Computed values

crystal; space group; measured; theory; remark; result
single-layer arsenene on a Pb (111) electrode; -; -; r2SCAN+rVV10 with HSE06 band edges; this method failed a lab check: a barrier's change between two contacts, against spectra; "φBn 0.627 eV; φBp 1.48 eV"
Cd3Cs2Te4; Ibam; volume = 37.08 Å³/atom (diffraction); B3LYP; -; average volume per atom 43.0 Å^3/atom
CrAgSe2; R3m; ordered moment = 2.58 μB (layered R3m, ordered Ag, for Cr, 1.5 K, neutron powder diffraction), saturation moment per atom = 0.7 μB (hexagonal delafossite-type, polar R3m, single crystal, in a saturating field, pulsed-field magnetization); r2SCAN; -; "site magnetic moment (max.) 2.93 μ_B; magnetization 0.00 T; lowest energy among non-FM spin configurations, referenced to FM -2 meV per magnetic atom"
YTlSe2; R-3m; -; r2SCAN+rVV10; -; "mean Tl on-site force constant 26 N/m; mean Y on-site force constant 116 N/m; mean Se on-site force constant 83 N/m"